Experimental results

PrNi2 (C15 Laves (MgCu2 type), Fd-3m, 24 atoms per cell) | measured | cell volume V 387.4 Å³, or 16.14 Å³ per atom
PuAl3 (PuAl3 type, hP24, P63/mmc, Z = 6) | measured | cell volume V 466.3 Å³, or 19.43 Å³ per atom
Sr2BN2Cl (Pnma, Z = 4, diffraction) | measured | cell volume V 476.9 Å³, or 19.87 Å³ per atom
Sb2Pd (Pa-3, 12 atoms per cell, diffraction) | measured | cell volume V 269.4 Å³, or 22.45 Å³ per atom
KAs4O6Br (P6/mmm, Z = 1, X-ray diffraction) | measured | cell volume V 214.3 Å³, or 17.86 Å³ per atom
Cu2ZnSnSe4 (I-42m, 16 atoms per cell, powder XRD) | measured | cell volume V 368.9 Å³, or 23.05 Å³ per atom
LiAlSiH2O5 (Pna21, Z = 4, diffraction) | measured | cell volume V 421.9 Å³, or 10.55 Å³ per atom
KLiSO4 (II, P63, 14 atoms per cell, 298 K) | measured | cell volume V 196 Å³, or 14.00 Å³ per atom
AgI (γ, zinc blende, F-43m, 8 atoms per cell, 298 K) | measured | cell volume V 274.5 Å³, or 34.31 Å³ per atom
ErSi2 (I41/amd, 12 atoms per cell) | measured | cell volume V 211 Å³, or 17.59 Å³ per atom
HoMg2 (MgZn2 type (C14), P63/mmc, 12 atoms per cell) | measured | cell volume V 305.3 Å³, or 25.44 Å³ per atom
SrBiBrO2 (Cmcm, Z = 4, diffraction) | measured | cell volume V 417.6 Å³, or 20.88 Å³ per atom
Mg2Si (cubic C1, Fm-3m, 12 atoms per cell) | measured | cell volume V 254.7 Å³, or 21.23 Å³ per atom
Si3N4 (β, P63/m, 14 atoms per cell, X-ray diffraction) | measured | cell volume V 145 Å³, or 10.36 Å³ per atom
K2OsCl4O2 (I4/mmm, 18 atoms per cell, diffraction) | measured | cell volume V 427.5 Å³, or 23.75 Å³ per atom
Sm2Tc2O7 (pyrochlore, Fd-3m, 88 atoms per cell) | measured | cell volume V 1109 Å³, or 12.61 Å³ per atom
RbPdF3 (Pm-3m, 5 atoms per cell) | measured | cell volume V 79.4 Å³, or 15.88 Å³ per atom
Pr2Ir2O7 (cubic pyrochlore, Fd-3m, 88 atoms per cell, single crystal, 100 K, single-crystal synchrotron X-ray diffraction) | measured | cell volume V 1119 Å³, or 12.72 Å³ per atom
DyNiAl4 (Cmcm, 24 atoms per cell, polycrystal, 1.6 K, neutron powder diffraction) | measured | cell volume V 408.1 Å³, or 17.01 Å³ per atom
Ga (Cmcm, 40 atoms per cell, 220 K, diffraction) | measured | cell volume V 745.3 Å³, or 18.63 Å³ per atom
NdBi (Fm-3m, 8 atoms per cell, diffraction) | measured | cell volume V 265.1 Å³, or 33.14 Å³ per atom
ZnP2PbO7 (P21/c, Z = 4, diffraction) | measured | cell volume V 544.8 Å³, or 12.38 Å³ per atom
Eu3WO6Cl3 (P63/m, 26 atoms per cell, single crystal, single-crystal XRD) | measured | cell volume V 382.7 Å³, or 14.72 Å³ per atom
CsEuSiS4 (P212121, 28 atoms per cell, diffraction) | measured | cell volume V 760 Å³, or 27.14 Å³ per atom
CrTe (P63/mmc, Z = 2, 295 K, X-ray diffraction) | measured | cell volume V 84.49 Å³, or 21.12 Å³ per atom
Cs2U2W2O13 (P-1, 38 atoms per cell, 298 K, diffraction) | measured | cell volume V 708.4 Å³, or 18.64 Å³ per atom
ZnCr2S4 (spinel, Fd-3m, Z = 8) | measured | cell volume V 976.2 Å³, or 17.43 Å³ per atom
ZnS (4H, P63mc, 8 atoms per cell) | measured | cell volume V 156.5 Å³, or 19.56 Å³ per atom
Ho2Mn2O7 (Fd-3m, Z = 8, powder, X-ray diffraction) | measured | cell volume V 970 Å³, or 11.02 Å³ per atom
Tl2CdGeSe4 (tetragonal, I-42m, 16 atoms per cell) | measured | cell volume V 431.9 Å³, or 26.99 Å³ per atom